DFT results

Within DD-r2SCANH with spin-orbit coupling, Ba8HfO24Sn7 (Pm-3m) is found to have a theoretical band gap of 4.33 eV.
Within DFT (r2SCAN), CdI2-type GeI2 (P-3m1) is found to have a hole mass in the heaviest direction of 1.15 mₑ, a holes' distance to the next band at their edge of 1.03 eV, an electrons' least distance to the next band, among the states near their edge of 0.35 eV, a holes' least distance to the next band, among the states near their edge of 0.85 eV, a mean mass of the heavier carrier in r2SCAN of 1.13 mₑ and a ratio of the heavier carrier's mean mass to the lighter one's in r2SCAN of 3.15.
Within r2SCANh, B4Cd3Mg3O12 (R3) is found to have a volume of 11.5 Å³/atom.
Within PET-OMat-S (machine-learned potential), AgCu2In (P-6m2) (remark: doubtful: the cell is unstable against strain in DFT) is found to have an elastic constant C11 of 80.60 GPa, an elastic constant C12 of 81.58 GPa, an elastic constant C13 of 57.38 GPa, an elastic constant C33 of 122.0 GPa and an elastic constant C44 of 21.52 GPa.
Experimentally, LiCl (Fm-3m) has a band gap of 9.4 eV. Experimentally, LiCl (cubic, Fm-3m) has a density of 2.07 g/cm³ (298 K). LiCl (P63/mmc) was studied in r2SCAN0, where its theoretical least direct gap equals 9.08 eV, its density equals 2.14 g/cm³ and its energy above competing phases equals 17 meV/atom.
Within a learned potential, quasi-harmonic to first order, on a structure that the potential relaxed and DFT didn't, MoZn9 (R3m) is found to have a mean linear thermal expansion at 300 K by a learned potential of 19.2 10⁻⁶/K, a mean Grüneisen parameter at 300 K by a learned potential of 2.02, a thermal pressure coefficient at 300 K by a learned potential of 5.46 MPa/K, a thermal expansion along a at 300 K by a learned potential of 17.9 10⁻⁶/K, a thermal expansion along b at 300 K by a learned potential of 17.9 10⁻⁶/K and a thermal expansion along c at 300 K by a learned potential of 22.0 10⁻⁶/K.
Within DFT-PBEsol, Ga3GeH3Si2Sr3 (R3) (remark: doubtful) is found to have a mean electronic relative permittivity of 15.78 and a long-wavelength refractive index (mean over directions) of 3.972.
Within DFT-PBEsol, HfIr3 (Pm-3m) is found to have a lowest optical phonon at the zone centre (negative if imaginary) of 134.6 cm⁻¹, an electron-phonon coupling constant λ of 0.381 and an electrons' mean free path at 300 K of 9.531 nm.
PbPt2Sn (P-6m2) was studied in DFT-PBEsol, where its density equals 14.21 g/cm³ and its states at Fermi level equals 0.41 per eV per atom.
In the lab, unstrained GaN (wurtzite, P63mc) shows a static permittivity of 8.9 (298 K). wurtzite GaN (P63mc) (+1% biaxial strain in the (0001) plane) was studied in DFT-PBEsol, where its static dielectric constant equals 10.7.
Within DFT (r2SCAN), Cl2Cs2S2Zr (I4/mmm) is found to have a formation energy of -2.01 eV/atom.
Within r2SCAN+rVV10, F6Rb2Th (P-62m) is found to have a net magnetic moment of 0.00 μB/atom.
Within DFT-PBEsol, CPTa2 (P63/mmc) is found to have a phonon-limited resistivity at 300 K along the best direction of 12.91 μΩ cm, a ratio of the highest to the lowest resistivity by direction of 1.17, a phonon-limited resistivity at 77 K by Ziman's formula of 1.81 μΩ cm, a rise of the phonon-limited resistivity with temperature at 300 K of 0.41 % per K, a Drude lifetime of the electrons at 300 K of 11.0 fs and a plasma energy in PBEsol of 5.57 eV.
C14 ZrAl2 (P63/mmc) was studied in DFT (r2SCAN), where its phonon-limited resistivity at 300 K along the best direction in r2SCAN equals 28.02 μΩ cm, its ratio of the highest to the lowest resistivity by direction in r2SCAN equals 1.45, its phonon-limited resistivity at 77 K by Ziman's formula in r2SCAN equals 3.73 μΩ cm, its rise of the phonon-limited resistivity with temperature at 300 K in r2SCAN equals 0.39 % per K, its Drude lifetime of the electrons at 300 K equals 31.6 fs and its plasma energy in r2SCAN equals 2.09 eV.
ordered Cd0.5Zn0.5O (Cm) (started as Cm (form 1)) was studied in hybrid DFT (HSE06), where its theoretical smallest direct gap equals 1.550 eV.
Within isotropic Eliashberg theory in r2SCAN, B2Li2Mg (P-6m2) is found to have a superconducting temperature by isotropic Eliashberg theory of 1.7 K.